Simulation summary

Task: estimate the r2SCAN result for orthorhombic Fe-Rh-Al compound FeRh5Al6 [Immm, orthorhombic].
Answer: energy above the hull (EAH) 2 meV atom⁻¹, cohesive energy of the solid 5.46 eV atom⁻¹, total density of states (TDOS) at E_F 0.18 per eV per atom, unenhanced Sommerfeld coefficient γ 5.0 mJ/(mol K²) and theoretical density 7.85 g/cm³

Q: What does r2SCAN give for tetragonal ordered Ta3W0.5Mo0.5 [I4/mmm, tetragonal]?
A: The energy above the hull (EAH) is 19 meV atom⁻¹, the cohesive energy of the solid is 7.74 eV atom⁻¹, the total density of states (TDOS) at E_F is 1.06 per eV per atom, the unenhanced Sommerfeld coefficient γ is 10.00 mJ/(mol K²), the theoretical density is 16.3 g/cm³ and the formation energy E_f calculated with spin–orbit coupling (SOC) is -0.076 eV atom⁻¹.

Q: What does r2SCAN give for Zr2Rh3Pd3 [Pmmm]?
A: The energy above the hull (EAH) is 42 meV atom⁻¹, the cohesive energy of the solid is 5.76 eV atom⁻¹, the total density of states (TDOS) at E_F is 0.77 per eV per atom, the unenhanced Sommerfeld coefficient γ is 14.40 mJ/(mol K²) and the theoretical density is 10.8 g/cm³.

Q: What does r2SCAN give for tetragonal Ag-In-Ga compound AgIn4Ga [I4/mcm, tetragonal]?
A: The energy above the hull (EAH) is 59 meV atom⁻¹, the cohesive energy of the solid is 2.52 eV atom⁻¹, the total density of states (TDOS) at E_F is 0.37 per eV per atom, the unenhanced Sommerfeld coefficient γ is 5.28 mJ/(mol K²) and the theoretical density is 7.50 g/cm³.

Task: estimate the r2SCAN result for hexagonal Ti-Nb-Ga compound Ti5NbGa3 [P6_3/mcm, hexagonal].
Answer: energy above the hull (EAH) 0.0 meV atom⁻¹, cohesive energy of the solid 4.73 eV atom⁻¹, total density of states (TDOS) at E_F 0.48 per eV per atom, unenhanced Sommerfeld coefficient γ 10.17 mJ/(mol K²) and theoretical density 6.19 g/cm³

Q: What does r2SCAN give for spinel CoNi2S4?
A: The energy above the hull (EAH) is 38 meV atom⁻¹, the cohesive energy of the solid is 4.18 eV atom⁻¹, the total density of states (TDOS) at E_F is 0.39 per eV per atom, the unenhanced Sommerfeld coefficient γ is 6.51 mJ/(mol K²) and the theoretical density is 4.71 g/cm³.

Q: What does r2SCAN give for hexagonal La10In3As3 (lanthanum indium arsenide) [P-62m, hexagonal]?
A: The energy above the hull (EAH) is 108 meV atom⁻¹, the cohesive energy of the solid is 4.31 eV atom⁻¹, the total density of states (TDOS) at E_F is 0.75 per eV per atom, the unenhanced Sommerfeld coefficient γ is 28.3 mJ/(mol K²) and the theoretical density is 6.38 g/cm³.

Q: What does r2SCAN give for tetragonal ordered Ag3Ga0.5Al0.5 [P4/mmm, tetragonal]?
A: The energy above the hull (EAH) is 48 meV atom⁻¹, the cohesive energy of the solid is 2.95 eV atom⁻¹, the total density of states (TDOS) at E_F is 0.29 per eV per atom, the unenhanced Sommerfeld coefficient γ is 2.76 mJ/(mol K²) and the theoretical density is 9.20 g/cm³.

Task: estimate the r2SCAN result for monoclinic Ag-Ga-Al compound Ag6Ga5Al [C2/m, monoclinic].
Answer: energy above the hull (EAH) 69 meV atom⁻¹, cohesive energy of the solid 2.88 eV atom⁻¹, total density of states (TDOS) at E_F 0.31 per eV per atom, unenhanced Sommerfeld coefficient γ 8.6 mJ/(mol K²) and theoretical density 8.34 g/cm³

Task: estimate the r2SCAN result for C14 Os2Hf.
Answer: energy above the hull (EAH) 87 meV atom⁻¹, cohesive energy of the solid 7.96 eV atom⁻¹, total density of states (TDOS) at E_F 0.85 per eV per atom, unenhanced Sommerfeld coefficient γ 5.97 mJ/(mol K²), theoretical density 18.74 g/cm³ and formation energy E_f calculated with spin–orbit coupling (SOC) -0.465 eV atom⁻¹
Experiment gives Os2Hf (P63/mmc) a Sommerfeld coefficient of 9.81 mJ/(mol K²) (from the heat capacity, on a polycrystal).

Task: estimate the r2SCAN+rVV10 result for monoclinic SbTeSe3 [P2_1/m, monoclinic].
Answer: energy above the hull (EAH) 116 meV atom⁻¹, cohesive energy of the solid 2.72 eV atom⁻¹, total density of states (TDOS) at E_F 0.08 per eV per atom, unenhanced Sommerfeld coefficient γ 0.95 mJ/(mol K²), theoretical density 5.09 g/cm³ and formation energy E_f calculated with spin–orbit coupling (SOC) -0.031 eV atom⁻¹

Q: What does r2SCAN give for rhombohedral K3CaIrO6 (potassium calcium iridium oxide) [R-3c, rhombohedral]?
A: The energy above the hull (EAH) is 26 meV atom⁻¹, the cohesive energy of the solid is 4.26 eV atom⁻¹, the total density of states (TDOS) at E_F is 0.64 per eV per atom, the unenhanced Sommerfeld coefficient γ is 16.6 mJ/(mol K²), the theoretical density is 4.18 g/cm³ and the formation energy E_f calculated with spin–orbit coupling (SOC) is -1.653 eV atom⁻¹.

Q: What does r2SCAN give for trigonal Ba-Mg-Ag-In compound BaMgAg2In2 [P-3m1, trigonal]?
A: The energy above the hull (EAH) is 64 meV atom⁻¹, the cohesive energy of the solid is 2.72 eV atom⁻¹, the total density of states (TDOS) at E_F is 0.45 per eV per atom, the unenhanced Sommerfeld coefficient γ is 6.42 mJ/(mol K²) and the theoretical density is 6.31 g/cm³.

Q: What does r2SCAN give for tetragonal Ba-Pd-In-Sn compound BaPdIn2Sn [I4mm, tetragonal]?
A: The energy above the hull (EAH) is 0.0 meV atom⁻¹, the cohesive energy of the solid is 3.51 eV atom⁻¹, the total density of states (TDOS) at E_F is 0.41 per eV per atom, the unenhanced Sommerfeld coefficient γ is 4.80 mJ/(mol K²), the theoretical density is 7.24 g/cm³ and the formation energy E_f calculated with spin–orbit coupling (SOC) is -0.672 eV atom⁻¹.

Q: What does r2SCAN give for cubic Y12Ni6Te (yttrium nickel telluride) [Im-3, cubic]?
A: The energy above the hull (EAH) is 13 meV atom⁻¹, the cohesive energy of the solid is 4.60 eV atom⁻¹, the total density of states (TDOS) at E_F is 0.91 per eV per atom, the unenhanced Sommerfeld coefficient γ is 40.7 mJ/(mol K²), the theoretical density is 5.50 g/cm³ and the formation energy E_f calculated with spin–orbit coupling (SOC) is -0.403 eV atom⁻¹.

Q: What does r2SCAN+rVV10 give for BaUTe4 [C2/m]?
A: The energy above the hull (EAH) is 0.0 meV atom⁻¹, the cohesive energy of the solid is 4.30 eV atom⁻¹, the total density of states (TDOS) at E_F is 0.44 per eV per atom, the unenhanced Sommerfeld coefficient γ is 6.18 mJ/(mol K²), the theoretical density is 7.09 g/cm³ and the formation energy E_f calculated with spin–orbit coupling (SOC) is -1.244 eV atom⁻¹.

Q: What does r2SCAN give for trigonal Hf-Sn compound Hf10Sn7 [P-31m, trigonal]?
A: The energy above the hull (EAH) is 9 meV atom⁻¹, the cohesive energy of the solid is 5.51 eV atom⁻¹, the total density of states (TDOS) at E_F is 0.51 per eV per atom, the unenhanced Sommerfeld coefficient γ is 20.2 mJ/(mol K²), the theoretical density is 11.7 g/cm³ and the formation energy E_f calculated with spin–orbit coupling (SOC) is -0.429 eV atom⁻¹.

Q: What does r2SCAN give for tetragonal Zr-Pd-Ga compound ZrPd7Ga2 [I4/mmm, tetragonal]?
A: The energy above the hull (EAH) is 52 meV atom⁻¹, the cohesive energy of the solid is 4.68 eV atom⁻¹, the total density of states (TDOS) at E_F is 0.35 per eV per atom, the unenhanced Sommerfeld coefficient γ is 8.2 mJ/(mol K²) and the theoretical density is 10.02 g/cm³.

Task: estimate the r2SCAN result for triclinic Ta-Rh-Pt compound TaRh4Pt7 [P-1, triclinic].
Answer: energy above the hull (EAH) 55 meV atom⁻¹, cohesive energy of the solid 6.07 eV atom⁻¹, total density of states (TDOS) at E_F 1.23 per eV per atom, unenhanced Sommerfeld coefficient γ 34.7 mJ/(mol K²), theoretical density 18.19 g/cm³ and formation energy E_f calculated with spin–orbit coupling (SOC) -0.274 eV atom⁻¹

Q: What does r2SCAN give for trigonal CrTiGeC [P-3m1, trigonal]?
A: The energy above the hull (EAH) is 28 meV atom⁻¹, the cohesive energy of the solid is 5.38 eV atom⁻¹, the total density of states (TDOS) at E_F is 0.37 per eV per atom, the unenhanced Sommerfeld coefficient γ is 3.48 mJ/(mol K²) and the theoretical density is 6.03 g/cm³.

Q: What does r2SCAN give for tetragonal Y-Sc-In compound Y6ScIn [P4/mmm, tetragonal]?
A: The energy above the hull (EAH) is 64 meV atom⁻¹, the cohesive energy of the solid is 4.02 eV atom⁻¹, the total density of states (TDOS) at E_F is 0.83 per eV per atom, the unenhanced Sommerfeld coefficient γ is 15.68 mJ/(mol K²) and the theoretical density is 4.77 g/cm³.

Task: estimate the r2SCAN result for Pd2IrSe2 [Ibam].
Answer: energy above the hull (EAH) 126 meV atom⁻¹, cohesive energy of the solid 4.26 eV atom⁻¹, total density of states (TDOS) at E_F 0.35 per eV per atom, unenhanced Sommerfeld coefficient γ 4.15 mJ/(mol K²), theoretical density 10.84 g/cm³ and formation energy E_f calculated with spin–orbit coupling (SOC) -0.176 eV atom⁻¹

Q: What does r2SCAN give for orthorhombic Ba-Pd-Ag compound Ba2Pd5Ag5 [Pmmm, orthorhombic]?
A: The energy above the hull (EAH) is 2 meV atom⁻¹, the cohesive energy of the solid is 3.60 eV atom⁻¹, the total density of states (TDOS) at E_F is 0.22 per eV per atom, the unenhanced Sommerfeld coefficient γ is 6.1 mJ/(mol K²) and the theoretical density is 8.98 g/cm³.

Q: What does r2SCAN give for tetragonal Nb-Fe-Ir compound Nb14FeIr [P4/mmm, tetragonal]?
A: The energy above the hull (EAH) is 29 meV atom⁻¹, the cohesive energy of the solid is 6.47 eV atom⁻¹, the total density of states (TDOS) at E_F is 0.82 per eV per atom, the unenhanced Sommerfeld coefficient γ is 30.7 mJ/(mol K²), the theoretical density is 9.32 g/cm³ and the formation energy E_f calculated with spin–orbit coupling (SOC) is -0.103 eV atom⁻¹.

Q: What does r2SCAN give for Nb2CrB2 [P4/mbm]?
A: The energy above the hull (EAH) is 23 meV atom⁻¹, the cohesive energy of the solid is 6.40 eV atom⁻¹, the total density of states (TDOS) at E_F is 0.27 per eV per atom, the unenhanced Sommerfeld coefficient γ is 3.20 mJ/(mol K²) and the theoretical density is 7.54 g/cm³.

Q: What does r2SCAN give for Y2Mg2In [Cmmm]?
A: The energy above the hull (EAH) is 103 meV atom⁻¹, the cohesive energy of the solid is 3.07 eV atom⁻¹, the total density of states (TDOS) at E_F is 0.62 per eV per atom, the unenhanced Sommerfeld coefficient γ is 7.30 mJ/(mol K²) and the theoretical density is 4.34 g/cm³.

Q: What does r2SCAN give for monoclinic Ca-Ni-Sn compound CaNi2Sn2 [C2/m, monoclinic]?
A: The energy above the hull (EAH) is 22 meV atom⁻¹, the cohesive energy of the solid is 3.97 eV atom⁻¹, the total density of states (TDOS) at E_F is 0.56 per eV per atom, the unenhanced Sommerfeld coefficient γ is 6.60 mJ/(mol K²), the theoretical density is 6.49 g/cm³ and the formation energy E_f calculated with spin–orbit coupling (SOC) is -0.392 eV atom⁻¹.

Task: estimate the r2SCAN result for orthorhombic Ca2Pd3As5 (calcium palladium arsenide) [Ibam, orthorhombic].
Answer: energy above the hull (EAH) 116 meV atom⁻¹, cohesive energy of the solid 3.74 eV atom⁻¹, total density of states (TDOS) at E_F 0.40 per eV per atom, unenhanced Sommerfeld coefficient γ 9.5 mJ/(mol K²) and theoretical density 6.49 g/cm³

Q: What does r2SCAN give for orthorhombic Sr-Pd-Al compound SrPd2Al5 [Immm, orthorhombic]?
A: The energy above the hull (EAH) is 0.0 meV atom⁻¹, the cohesive energy of the solid is 4.15 eV atom⁻¹, the total density of states (TDOS) at E_F is 0.29 per eV per atom, the unenhanced Sommerfeld coefficient γ is 5.52 mJ/(mol K²) and the theoretical density is 4.78 g/cm³.

Task: estimate the r2SCAN result for cubic Sc4P3S [Pm-3m, cubic].
Answer: energy above the hull (EAH) 4 meV atom⁻¹, cohesive energy of the solid 5.51 eV atom⁻¹, total density of states (TDOS) at E_F 0.22 per eV per atom, unenhanced Sommerfeld coefficient γ 4.08 mJ/(mol K²) and theoretical density 3.42 g/cm³

Q: What does r2SCAN give for tetragonal YRu2B2 (yttrium ruthenium boride) [I4/mmm, tetragonal]?
A: The energy above the hull (EAH) is 63 meV atom⁻¹, the cohesive energy of the solid is 6.37 eV atom⁻¹, the total density of states (TDOS) at E_F is 0.37 per eV per atom, the unenhanced Sommerfeld coefficient γ is 4.35 mJ/(mol K²) and the theoretical density is 7.05 g/cm³.

Task: estimate the r2SCAN result for orthorhombic Sc-Hf-Ir compound ScHfIr [Pnma, orthorhombic].
Answer: energy above the hull (EAH) 0.0 meV atom⁻¹, cohesive energy of the solid 6.71 eV atom⁻¹, total density of states (TDOS) at E_F 0.88 per eV per atom, unenhanced Sommerfeld coefficient γ 6.24 mJ/(mol K²), theoretical density 11.5 g/cm³ and formation energy E_f calculated with spin–orbit coupling (SOC) -0.875 eV atom⁻¹